1. CuC6N2H4SCl (space group Ima2): r2SCAN+rVV10 and r2SCAN (remark: signs depend on the cell's orientation) piezoelectric stress constant (e15) 0.08 C m⁻², piezoelectric stress constant (e24) 0.16 C m⁻², piezoelectric stress constant (e31) 0.05 C m⁻², piezoelectric stress constant (e32) 0.16 C m⁻², piezoelectric stress constant (e33) 0.16 C m⁻²
2. GeHf2Ti (space group Cmcm): PBEsol+DMFT highest long-lived on-site d-electron moment in the paramagnetic (PM) phase 0.333 μ_B, max. instantaneous d moment 1.655 μ_B, quasiparticle mass enhancement factor m*/m_b 1.194
3. Sn5Se4S (space group I4/mmm): r2SCAN+rVV10 bulk modulus divided by modulus of rigidity 1.75, P-wave velocity V_P 4.08 km s⁻¹, transverse acoustic velocity 2.32 km s⁻¹, average acoustic velocity 2.58 km s⁻¹, Debye temperature T_D 259 K, minimal lattice thermal conductivity (k_min) 0.55 W/(m·K)
4. GaN4Zr6 (space group Cmcm): r²SCAN resistivity–mean free path product along the worst axis 28.6 ×10⁻¹⁶ Ω m²
5. GaAs (gallium arsenide), [001], [110] shear strain component = +6.75%: GFN1-xTB (tight binding) (remark: without LO-TO splitting) ω_max(Γ) 226 1/cm; vs observed: unstrained GaAs (F-43m): highest zone-centre phonon 269.1 cm⁻¹ (polycrystal, 295 K, micro-Raman)
6. Ca5Rh2Zn5 (space group C2/m): r²SCAN C44 22.9 GPa, C55 17.4 GPa, C66 26.2 GPa, C15 -4.5 GPa, C25 5.9 GPa, C35 -6.1 GPa
7. BBaF2InO3 (space group P6_3/m): r²SCAN mean on-site interatomic force constant (IFC) for Ba 73 N/m, mean on-site interatomic force constant (IFC) for In 319 N/m, mean on-site interatomic force constant (IFC) for B 638 N/m, mean on-site interatomic force constant (IFC) for O 332 N/m, mean on-site interatomic force constant (IFC) for F 79 N/m
8. Be3F9KZn (space group P-6c2): r²SCAN mean on-site interatomic force constant (IFC) for K 35 N/m, mean on-site interatomic force constant (IFC) for Zn 187 N/m, mean on-site interatomic force constant (IFC) for Be 301 N/m, mean on-site interatomic force constant (IFC) for F 158 N/m
9. Ga8N5P3 (space group P3m1): mBEEF calculated E_gap (HOMO-LUMO) 0.000 eV
10. CoNbTe5 (space group Cmcm): r2SCAN+rVV10 (remark: metallic, and in good metals electrons carry most of the heat) bulk modulus divided by modulus of rigidity 1.99, P-wave velocity V_P 3.12 km s⁻¹, transverse acoustic velocity 1.71 km s⁻¹, average acoustic velocity 1.91 km s⁻¹, Debye temperature T_D 192 K, minimal lattice thermal conductivity (k_min) 0.42 W/(m·K)
11. NbNi2Te3 (space group P2_1/m): r2SCAN+rVV10 average Bader volume of Ni 12.9 Å3, average Bader volume of Nb 14.4 Å3, average Bader volume of Te 32.2 Å3
12. CrPd5P (space group P4/mmm): r²SCAN NN Pd–P separation 2.41 Å, NN Cr–Pd separation 2.76 Å
13. AsClTe, isolated sheet: HSE calculated lowest direct band-gap energy E_dir 2.705 eV
14. cubic NaBr(100)/tetragonal InPS4(100) interface: r2SCAN+rVV10 work of separation (WoS) 0.129 J/m^2, shortest film–substrate distance 3.11 Å, interfacial dipole 0.0242 eV
15. AuCoPd3 (space group Cm): HSE calculated energy band gap 0.00 eV
16. GeInS3 (space group P-31m): evGW@r2SCAN calculated energy band gap 2.40 eV
17. AuGeInS3 (space group Cmcm), hole transport: r2SCAN + SOC (remark: The undoped crystal's own electrons and holes change the coefficient by 10 μV/K or more up to 10¹⁸ per cm³ at 900 K, and the second set's often at heavier doping and lower temperature too. Those values hang on the gap, and on giving electrons and holes the same relaxation time. r2SCAN usually makes a gap too narrow. HSE06 gives these bands a gap of 1.23 eV) S (600 K, doping 1e+18 cm⁻³) 558 uV/K, S (600 K, doping 1e+19 cm⁻³) 360 uV/K, S (600 K, doping 1e+20 cm⁻³) 170 uV/K
18. Al3Ga2Mg3 (space group P6_3/mmc): r²SCAN crystallographic density D_x 3.16 g/cc
19. Cs3InS3 (space group C2/m): r2SCAN+rVV10 principal component of the electric field gradient at the indium site 11.1 ×10²¹ V/m², EFG asymmetry parameter η at the In site 0.48, In quadrupolar coupling magnitude 208 MHz, In NQR frequency ν_NQR (highest line) 33.9 MHz
20. RaHf(BO3)2 (space group R-3c): r²SCAN principal component of the electric field gradient at the radium site 14.7 ×10²¹ V/m², EFG asymmetry parameter η at the Ra site 0.00, principal component of the electric field gradient at the hafnium site 0.64 ×10²¹ V/m², EFG asymmetry parameter η at the Hf site 0.00, Hf quadrupolar coupling magnitude 52.3 MHz, Hf NQR frequency ν_NQR (highest line) 11.2 MHz
21. B2BiO6Y (space group R-3): HSE ion-clamped dielectric constant 3.66, real part of the refractive index 1.91, birefringence magnitude 0.110, R (below E_g) 0.098, high-frequency polarizability α_∞ 14.0 Å³ per formula unit
22. C36H16F10O2 (space group P-1): r2SCAN+rVV10 electron effective mass at 30° from the normal to the bc plane 0.43 m0, electron effective mass at 14° from [1−1−1] 4.2 m0, electron effective mass at 23° from [01−1] 35 m0
23. Ag6Ba14Rh3 (space group P3m1): r²SCAN NN Ba–Rh separation 2.83 Å, NN Ba–Ag separation 3.30 Å
24. delafossite CuFeO2 (space group R-3m), at 600 K: r2SCAN+U median MFP of heat-carrying phonons 29 nm, median phonon group velocity (heat-carrying modes) 3.8 km s⁻¹, median τ_ph (heat carriers) 7.7 ps
25. Na2W2O7 (sodium ditungstate) (space group Pnma): r²SCAN r2SCAN high-frequency relative permittivity 4.31
26. AlCr2NaO8 (space group C2/m): HSE calculated E_g^dir 3.65 eV, calculated E_g^SOC 3.57 eV
27. AuScSi (space group P-6m2): r²SCAN interband imaginary permittivity ε″ at 0.5 eV 0.91, interband imaginary permittivity ε″ at 0.75 eV 7.2, interband imaginary permittivity ε″ at 1 eV 20, interband imaginary permittivity ε″ at 1.25 eV 29, interband imaginary permittivity ε″ at 1.5 eV 41, interband imaginary permittivity ε″ at 2 eV 17
28. CdTe (cadmium telluride), P_Te–V_Cd: HSE (remark: the host may rearrange around P_Te–v_Cd(-1); P_Te–v_Cd can rearrange into a lower defect) magnetic moment (q = -1) 0 μ_B
29. SrZrO3 (strontium zirconate) (space group Pnma): r2SCAN0 E_form -3.64 eV per atom; vs observed: formation enthalpy -1768 kJ/mol (orthorhombic perovskite, powder, 298.15 K, emf third-law analysis combined with binary oxide data)
30. Sr4CaZn (space group P4/mmm), -3.6% biaxial strain in the (001) plane: PET-MAD-S 1.6 (machine-learned potential) strain energy per atom 10.04 meV atom⁻¹, mean in-plane normal stress in the tension-positive convention -1.054 GPa
31. Lu3Bi/a-Al2O3: r2SCAN with HSE06 band edges (remark: a learned potential made the glass; doubtful) Schottky barrier Φ_p 5.08 eV
32. GdLiSrTe3 (space group Cmcm): r2SCAN+rVV10 electron density-of-states effective mass 0.55 m0, effective conduction band density of states (300 K) 1e+19 cm⁻³, splitting between the lowest CB and the next like-spin CB 0.30 eV, m_h 0.59 m0, density of states effective mass of holes 0.70 m0, N_v at 300 K 1.5e+19 cm⁻³